Calculated properties

- U2OsC2 (space group I4/mmm): PBEsol, Reuss's bound at 300 K Reuss lower bound on the bulk modulus at room temperature from GGA-PBEsol 212 GPa
- sulvanite-type Cu$_3$TaS$_4$ (space group P$\bar{4}$3m, no. 215): an independent-particle absorption spectrum (r²SCAN+rVV10, shifted to HSE06's gap) birefringence value (Δn) at λ = 589 nm 0.000, 589 nm refractive index 2.66, computed offset of the absorption edge above E$_g$ 0.52 eV [expt.: Cu3TaS4 (P-43m): refractive index = 2.45 (film, at 477 nm, optical interference fringes)]
- LiPt (space group P-6m2): r²SCAN (remark: doubtful) electronic density of states near the Fermi level (within about 0.2 eV) 0.285 states/eV per atom
- Be2 Ir2 U1 (space group I4/mmm, no. 139): r²SCAN mean atomic volume 15.2 Å³/atom
- F6 Na1 Sb1 (space group Fm$\bar{3}$m, no. 225), at 3 GPa: GGA-PBEsol (remark: without LO-TO splitting) highest-frequency Γ mode without LO–TO splitting 664 cm⁻¹
- C1 Nb2 (space group P$\bar{3}$m1, no. 164): PBEsol, fully quasi-harmonic average linear CTE at room temperature from full quasi-harmonic PBEsol calculations 4.5 ppm/K [expt.: C1 Nb2 (phase not stated): linear thermal expansion coefficient = 7 10⁻⁶/K (285 to 463 K)]
- B3 AlSb: GGA-PBEsol isotropic shear modulus μ (Hill approximation) 29.17 GPa, Hill Young's modulus E$_H$ 74.08 GPa, elastic stiffness coefficient c$_{11}$ 80.70 GPa, elastic stiffness coefficient c$_{12}$ 40.14 GPa, elastic stiffness coefficient c$_{44}$ 37.21 GPa [expt.: shear modulus = 31.9 GPa, Young's modulus = 83 GPa (polycrystal, 298 K), C11 = 89.39 GPa (sphalerite, 300 K, ultrasonic wave propagation), C12 = 44.3 GPa (300 K), C44 = 41.55 GPa (sphalerite, 300 K, ultrasonic wave propagation)]
- marcasite-type FeSe$_2$ (space group Pnnm, no. 58): HSE computed energy gap 1.51 eV [expt.: band gap = 0.9 eV]
- LaEuNi4P4 (space group P4/mmm): r²SCAN ρ 7.04 g/cm3, decomposition energy (negative if stable) 9 meV/atom, cohesive energy 4.84 eV atom⁻¹, density of states at the Fermi energy 0.54 per eV per atom
- Bi2 Cu1 Rb1 Se3 Te1 (space group Cmcm, no. 63): r²SCAN+rVV10 mean atomic volume 29.2 Å³/atom
- Ni1 O6 Sr2 Ta1 (space group C2/m, no. 12): r²SCAN magnetic moment 0.00 μ_B/atom
- O6 Ra2 Sc1 U1 (space group Fm$\bar{3}$m, no. 225): r²SCAN mean atomic volume 15.9 Å³/atom
- B6 Ca2 Rh9 (space group P6/mmm, no. 191): r²SCAN magnetic moment 0.00 μ_B/atom
- Ba2 Cr1 O6 V1 (space group Fm$\bar{3}$m, no. 225): r²SCAN magnetisation μ$_{0M}$ 0.00 T
- Al1 Ga1 S3(100) surface (space group C2/m, no. 12), film thickness 7.6 Å: r²SCAN (remark: doubtful: it includes the strain energy of another functional's geometry) specific surface energy 0.09 J/m2
- Al1 Mn2 Zn1 (space group Fm$\bar{3}$m, no. 225): r²SCAN formation enthalpy -0.17 eV atom⁻¹
- B1 PbSe, biaxially strained by -2.4% in the (001) plane: GFN1-xTB (tight binding) mean atomic volume 24.8 Å³/atom [expt.: unstrained PbSe (Fm-3m): volume = 28.71 Å³/atom (diffraction)]
- Ta2 V1 W3(010) surface (space group Cmmm, no. 65), film thickness 6.8 Å: GGA-PBEsol computed energy gap 0.00 eV
- Al1 F6 Ni1 (space group P$\bar{1}$, no. 2): r²SCAN+U mean atomic volume 10.6 Å³/atom
- CuNiMoO5 (space group C2/c): a learned potential, on a structure that the potential relaxed and DFT didn't volume after relaxation with a machine-learning interatomic potential instead of DFT 12.46 Å³/atom, MLFF formation energy E$_{form}$ of the MLFF-optimised structure without DFT re-optimisation -1.400 eV atom⁻¹, ML-potential decomposition energy (negative if stable, structure relaxed by the potential and not by DFT) 135 meV/atom
- As1 Ca2 H1 (space group R$\bar{3}$m, no. 166): GGA-PBE magnetic moment 0.00 μ_B/atom
- B3 In1 N4 (space group P$\bar{4}$3m, no. 215): GGA-PBE lowest zone-center optical phonon frequency (negative if imaginary) 268.6 cm⁻¹, mean clamped-ion dielectric constant 5.636, zero-frequency electronic refractive index (directional average) 2.374, double refraction (n$_e$ − n$_o$) 0.000
- TiMo6Al (space group Pm-3), +1.5% uniaxial strain along [111]: RPBE mean atomic volume 16.1 Å³/atom
- Cl4 K1 Mo1 (space group Cmc2$_1$, no. 36): r²SCAN+U+rVV10 computed energy gap 2.50 eV
- Cd1 Ti2 (space group I4/mmm, no. 139): PW91 electronic density of states near the Fermi level (within about 0.2 eV) 0.639 states/eV per atom, average v$_F$ 2.871 10⁵ m/s
- NaPt3B (space group P6/mmm): r²SCAN magnetic moment 0.00 μ_B/atom
- Cu3 P4 Sr2 Ta1 (space group P4$_2$/mcm, no. 132): r²SCAN formation enthalpy -0.80 eV atom⁻¹
- Sr3NP (space group Pm-3m): MACE-MPA-0 (machine-learned potential) B$_0$ 40 GPa
- cubic Rb$_2$S, biaxially strained by -0.8% in the (001) plane: GGA-PBEsol isotropic shear modulus μ (Hill approximation) 8.12 GPa, Hill Young's modulus E$_H$ 21.36 GPa, elastic strain energy 1.049 meV/atom, mean in-plane stress (negative in compression) -0.287 GPa, ν$_{VRH}$ 0.315
- MnSn2F6 (space group Pnnm): r²SCAN+U (remark: the magnetic order is undecided) maximum atomic magnetic moment μ$_{max}$ 4.25 Bohr magnetons, magnetisation μ$_{0M}$ 0.00 T, energy by which FM order is favored over the best competing order 0.0 meV per magnetic atom
- Al1 Cl8 Nb1 (space group Pmmn, no. 59): r²SCAN+D4 mean atomic volume 27.8 Å³/atom
- H (space group Cmmm, no. 65): rev-vdW-DF2 CBM effective mass 0.84 m₀